DFT results

Crystal & Symmetry & Case & Functional & Remark & Formation energy [eV per atom] & expt. \\
\hline
RbHgBrF$_{2}$ & P2$_{1}$/m & - & r2SCAN+rVV10 & - & -1.82 & - \\
GaN & Pm-3n & - & r²SCAN & - & -0.48 & GaN (P63mc): formation enthalpy -37.7 kcal/mol (standard heat of formation extracted from N2 equilibrium pressure curve, equilibrium N2 pressure) \\
LiZnN & F-43m & - & PBEsol & - & -0.34 & formation enthalpy -137 kJ/mol (powder, high-temperature oxide melt drop solution calorimetry) \\
Ca$_{2}$VO$_{4}$Br & Pbcm & - & r²SCAN & - & -3.00 & - \\
Hf$_{2}$CBrCl & P3m1 & - & r2SCAN+rVV10 & - & -1.56 & - \\
Zr2IrSn & P-1 & - & r²SCAN & - & -0.80 & - \\
Aurivillius-phase barium bismuth niobate & - & - & r²SCAN & - & -2.45 & - \\
La$_{2}$TiN$_{2}$S$_{2}$ & I4/mmm & - & SCAN+rVV10 & - & -2.24 & - \\
LaNi$_{4}$Ge & Cmmm & - & LAK & doubtful: it includes the strain energy of another functional's geometry & -0.34 & - \\
Pd3Sn2As & Cmc21 & - & r²SCAN & - & -0.44 & - \\
LuGa$_{3}$ & Pm$\bar{3}$m & - & r²SCAN & - & -0.50 & formation enthalpy -209 kJ/mol (high-temperature direct synthesis calorimetry) \\
SrMgSb & I4/mmm & - & BEEF-vdW & - & -0.72 & - \\
Li$_{2}$HfTe$_{3}$ & C2/m & - & r2SCAN+rVV10 & - & -1.06 & - \\
Ga$_{2}$InAsS$_{3}$ & Cm & - & LDA & - & -0.60 & - \\
Co$_{0.5}$Rh$_{0.5}$Ga & Pm$\bar{3}$m & randomly substituted solid solution & r²SCAN & - & -0.45 & - \\
Ta$_{2}$NbVN$_{4}$ & P$\bar{6}$m2 & - & LDA & doubtful: it includes the strain energy of another functional's geometry & -1.77 & - \\
ZrHf2Ru3 & P4/mmm & - & PBEsol & - & -0.72 & - \\
ErHgSn & P6$_{3}$mc & - & r²SCAN & - & -0.45 & - \\
SrNi2Sn2 & I4/mmm & - & r²SCAN & - & -0.39 & - \\
Al$_{2}$SiTe & P$\bar{3}$m1 & - & r²SCAN & - & -0.18 & - \\
Li$_{2}$In & Cmcm & - & r²SCAN & - & -0.36 & - \\
Ga$_{2}$Al$_{4}$P$_{3}$As$_{3}$ & P3m1 & - & r2SCAN+D4 & - & -0.59 & - \\
Ti3MoGe2 & P-3m1 & - & HSE06 & doubtful: it includes the strain energy of another functional's geometry & -0.54 & - \\
Sc5In2N7 & C2/m & C2/m order with 48% unlike pairs & r²SCAN & - & -1.54 & - \\
RbNa$_{2}$P & R$\bar{3}$m & - & HSE06 & - & -0.28 & - \\
Rh$_{2}$SnSiS$_{2}$ & P$\bar{1}$ & 4/4 superlattice & PBEsol & - & -0.60 & - \\
CsBa$_{2}$PuO$_{5}$ & Immm & - & r²SCAN & - & -2.85 & - \\
Ga$_{5}$NP$_{4}$ & I$\bar{4}$ & - & PET-OMAD-S (machine-learned potential) & - & -0.38 & - \\
Sr2WO4S & P-1 & - & r²SCAN & - & -2.71 & - \\
TiRhCu2 & I4/mmm & - & HSE06 & doubtful: it includes the strain energy of another functional's geometry & -0.45 & - \\
Ce$_{2}$YNi$_{2}$Si$_{2}$ & R$\bar{3}$m & - & r²SCAN & - & -0.69 & - \\
Sc$_{3}$Co$_{2}$Ag & P4/mmm & - & r²SCAN & - & -0.32 & - \\